First-principles data

hexagonal CdSe (10-10) on a SrMg2Bi2 (0001) substrate by r2SCAN+rVV10 => work of separation per unit area 0.678 J m-2, minimum distance across the interface d_min 2.56 Å, potential step due to the interface dipole 1.32 eV
NiGaS2 in I212121, double counting: fixed, bands: pbesol, kelvin: 600 by PBEsol+DMFT at 600 K with no U on the anions and a fixed double counting, paramagnetic => calculated paramagnetic-phase band gap from dynamical mean-field theory 0.4 eV, largest long-time local moment (z component, paramagnetic DMFT) 0.86 μB, largest DMFT instantaneous on-site magnetic moment (z component) 1.03 μB
LiO (10-10)/Mg2Si (111) junction by r2SCAN+rVV10 with HSE06 band edges => E_v(film) - E_v(substrate) -1.32 eV, E_c(film) - E_c(substrate) 2.50 eV
Au4AlGe in C2/c by r2SCAN meta-GGA => bare conduction-electron plasma energy E_p 5.74 eV, lowest principal unscreened plasma frequency 5.54 eV, −ε′/ε″ (633 nm) 0.85, opaque-surface solar absorptance α_sol 25 %, visible light transmittance of a 10 nm film 20 %, energy width ΔE of the hyperbolic window 0.00 eV
inverse trirutile V2WO6, (100)-oriented surface, 9.3 Å film by HSE12s (remark: doubtful: the run may have ended in a false, metastable or unconverged electronic or spin state) => magnetic moment per atom 0.44 μB per atom
Cu2CeSr2S5 in C2/m, monoclinic by r2SCAN meta-GGA => volume per atom 21.9 Å³/atom
C9H16ClNO5 in P-1 by r2SCAN+rVV10 => electric field gradient V_zz at N 1.79 ×10²¹ V/m², nitrogen electric field gradient (EFG) asymmetry parameter 0.10, unsigned quadrupole coupling constant (QCC) of N 0.886 MHz, highest N NQR frequency 0.687 MHz, electric field gradient V_zz at Cl -3.29 ×10²¹ V/m², chlorine electric field gradient (EFG) asymmetry parameter 0.55
antifluorite diberyllium boride in Fm-3m, cubic by optB86b-vdW => E_f 0.02 eV/atom [measured: formation enthalpy -16.7 kcal/mol (298 K)]
NiYBN in P4/nmm, tetragonal by r2SCAN meta-GGA => average QTAIM atomic volume of Y 12.7 Å^3, average QTAIM atomic volume of Ni 11.8 Å^3, average QTAIM atomic volume of B 6.7 Å^3, average QTAIM atomic volume of N 14.1 Å^3
Ag2CaBa2S4 in C2/m, monoclinic, at 300 K by r2SCAN+rVV10 => 50% quantile of the κ_L-weighted phonon frequency distribution for a 100 nm grain size 45 cm⁻¹, 90% quantile of the κ_L-weighted phonon frequency distribution for a 100 nm grain size 160 cm⁻¹
SnAgGeTe3 in P21/m, monoclinic by r2SCAN+rVV10 => D(E_F) 0.30 per eV per atom
FeBiO4 in Cmmm, orthorhombic by r2SCAN+U => magnetic moment per atom 0.00 μB per atom
thenardite-type cadmium orthosilicate, n-type conduction by r2SCAN + spin-orbit coupling => S (900 K, doping 1e+18 cm⁻³) -490 uV/K, S (900 K, doping 1e+19 cm⁻³) -295 uV/K, S (900 K, doping 1e+20 cm⁻³) -123 uV/K
K4HfSb2F14 in P-1 by r2SCAN meta-GGA => electric field gradient V_zz at Hf -3.77 ×10²¹ V/m², hafnium electric field gradient (EFG) asymmetry parameter 0.67, unsigned quadrupole coupling constant (QCC) of Hf 307 MHz, highest Hf NQR frequency 62.7 MHz, electric field gradient V_zz at Sb -33.9 ×10²¹ V/m², antimony electric field gradient (EFG) asymmetry parameter 0.35
Cu3ScSi2 in Immm, orthorhombic by r2SCAN meta-GGA => electric field gradient V_zz at Sc -2.16 ×10²¹ V/m², scandium electric field gradient (EFG) asymmetry parameter 0.43, unsigned quadrupole coupling constant (QCC) of Sc 11.5 MHz, highest Sc NQR frequency 2.42 MHz
AgY15Ba32O48F16 in Cm, monoclinic by r2SCAN meta-GGA => ρ 5.51 g/cc
AlYSc2N4 in Cm, monoclinic by r2SCAN50 (remark: doubtful: it includes the strain energy of another functional's geometry) => energy relative to the ordered P4mm structure -45.93 meV per atom
lead titanate (PbTiO3) in R-3, rhombohedral by r2SCAN shifted to the HSE06 gap + spin-orbit coupling => direct absorption edge (α = 1 μm⁻¹) 3.65 eV, calculated energy difference ΔE (absorption onset minus band gap) 0.57 eV, direct absorption edge (α = 10 μm⁻¹) 4.26 eV, linear absorption coefficient (direct transitions, 589 nm) 0.00 per μm, photovoltaic efficiency limit of a 0.5 μm film from direct optical transitions 0.6 %
trigonal holmium trihydride by r2SCAN meta-GGA => volume per atom 9.3 Å³/atom [measured: volume 9.42 Å³/atom (diffraction)]
KCsGeSe2S in C2/m, monoclinic by r2SCAN+rVV10 => electric field gradient V_zz at Cs 4.94 ×10²¹ V/m², cesium electric field gradient (EFG) asymmetry parameter 0.59, unsigned quadrupole coupling constant (QCC) of Cs 0.410 MHz, highest Cs NQR frequency 0.085 MHz, electric field gradient V_zz at K 0.68 ×10²¹ V/m², potassium electric field gradient (EFG) asymmetry parameter 0.47
AgFeSe2O6 in Pna21, orthorhombic by r2SCAN+U => elastic constant C44 26.8 GPa, elastic constant C55 38.9 GPa, elastic constant C66 16.2 GPa
Ba2YNbO6 in I4/m, holes by r2SCAN + spin-orbit coupling => S (300 K, doping 1e+18 cm⁻³) 775 uV/K, S (300 K, doping 1e+19 cm⁻³) 576 uV/K, S (300 K, doping 1e+20 cm⁻³) 378 uV/K, S (300 K, doping 1e+21 cm⁻³) 182 uV/K
Ta2SrLiO6F in Imma, orthorhombic by r2SCAN meta-GGA => E_f -3.24 eV/atom
Ga2NiGeO6 in C2/c, monoclinic by r2SCAN+U => volume per atom 10.4 Å³/atom
potassium hexafluoroosmate(V) (KOsF6) in R-3, rhombohedral by r2SCAN and HSE06 => static dielectric constant 5.6
WAg3O3F3 in R3, rhombohedral by r2SCAN meta-GGA => E_hull 0.0 meV per atom, E_coh 4.42 eV/atom, ρ 7.25 g/cc, spin-orbit-corrected formation energy per atom -1.642 eV/atom
AuIn3Sr4N4 in I4mm, tetragonal by DFT (PBEsol) => N(E) within ~0.4 eV of E_F 0.377 states/eV per atom, energy of mixing ΔE_mix (reference states: SrInN and SrAuN, both in space group P4/nmm) -29.28 meV per atom
FeSO4 in Pnma by r2SCAN+U (remark: without LO-TO splitting) => highest optical phonon frequency at Γ 1209 cm⁻¹
NiAg4F6 in P4/mnc, tetragonal by r2SCAN+U shifted to the HSE06 gap => long-wavelength index of refraction 1.77, clamped-ion dielectric permittivity ε(∞) 3.15, refractive index at 589 nm 1.81, Δn (long-wavelength limit) 0.028, double refraction for 589 nm light 0.030, direct absorption edge (α = 1 μm⁻¹) 3.48 eV
amorphous Zn58Ga24Mg18 oxide by r2SCAN+rVV10 (remark: a learned potential made the glass) => Cahill minimum lattice thermal conductivity at room temperature 1.0 W/m·K, κ_min (Cahill-Pohl, high-T limit) 1.1 W/m·K, v_L 5.32 km/s, shear wave speed 2.72 km/s
TiPdIn in P63/mmc by HSE06 hybrid DFT => calculated E_gap 0.00 eV
CrOF in Cmcm, orthorhombic by r2SCAN+U+rVV10 => magnetic moment per atom 1.00 μB per atom